DFT results

## rock-salt YN (Fm-3m)
DFT-r2SCAN results
formation enthalpy: -1.95 eV atom⁻¹
experimental value: formation enthalpy -299.2 kJ/mol, or -1.551 eV/atom (cubic, 298 K)

## Sr2BiSbSe5 (Cmc21)
r2SCAN+rVV10 results
formation enthalpy: -1.18 eV atom⁻¹

## MnB11S12O54 (P1)
r2SCAN+rVV10 results
formation enthalpy: -1.75 eV atom⁻¹

## Cu2 S3 Sn1 (Cc)
BLYP results
formation enthalpy: -0.36 eV atom⁻¹
experimental value: formation enthalpy -263.8 kJ/mol (powder, measured enthalpy of 2CuS + SnS reaction)

## O20 Sb4 Si4 Sr1 Tl2 (P-31m)
rev-vdW-DF2 results
formation enthalpy: -2.10 eV atom⁻¹

## Gd3 Ge2 Mg3 Pt1 (P-62m)
DFT-r2SCAN results
formation enthalpy: -0.87 eV atom⁻¹

## Ca1 Co1 P2 Rh1 (I-4m2)
DFT-r2SCAN results
formation enthalpy: -0.94 eV atom⁻¹

## TaCo3CuAs4 (P21/m)
r2SCAN+rVV10 results
formation enthalpy: -0.25 eV atom⁻¹

## Au2 Cu4 Pt1 (Cmmm)
DFT-PBEsol results
formation enthalpy: -0.03 eV atom⁻¹

## Ni2In-type MnPtGa
DFT-r2SCAN results
formation enthalpy: -0.66 eV atom⁻¹

## Au1 Sr6 Zn1 (I4/mmm)
DFT-r2SCAN results
formation enthalpy: -0.23 eV atom⁻¹

## In2 Ir1 La5 (Pbam)
DFT-r2SCAN results
formation enthalpy: -0.62 eV atom⁻¹

## Ca3 Cu2 (Immm)
DFT-r2SCAN results
formation enthalpy: -0.03 eV atom⁻¹

## C3 N2 Nb8 (C2/m)
DFT-r2SCAN results
formation enthalpy: -0.80 eV atom⁻¹

## C3H9Cl2N5 (P-1)
r2SCAN+rVV10 results
formation enthalpy: -0.28 eV atom⁻¹

## RbMnBr2F (P4/mmm)
r2SCAN+U+rVV10 results
formation enthalpy: -2.05 eV atom⁻¹

## Al1 Ga2 P3 (Cc)
DFT-r2SCAN results
formation enthalpy: -0.60 eV atom⁻¹

## Ga1 Rh1 Ru1 V1 (P4mm)
DFT-r2SCAN results
formation enthalpy: -0.52 eV atom⁻¹

## As1 Ni1 V1 (P-62m)
DFT-PBEsol results
formation enthalpy: -0.45 eV atom⁻¹

## At1 Br2 Cl1 (Cmc21)
rVV10 results
formation enthalpy: -0.50 eV atom⁻¹

## La1 Mg4 Ni2 (Cmmm)
DFT-r2SCAN results
formation enthalpy: -0.11 eV atom⁻¹

## Ca3 Pb2 Sr1 Te6 (C2/m)
r2SCAN+rVV10 results
formation enthalpy: -1.45 eV atom⁻¹

## ordered Ca3In1.5Al0.5 (P21/m)
DFT-r2SCAN results
formation enthalpy: -0.41 eV atom⁻¹

## C15H10CsNO5 (P21)
r2SCAN+rVV10 results
formation enthalpy: -0.41 eV atom⁻¹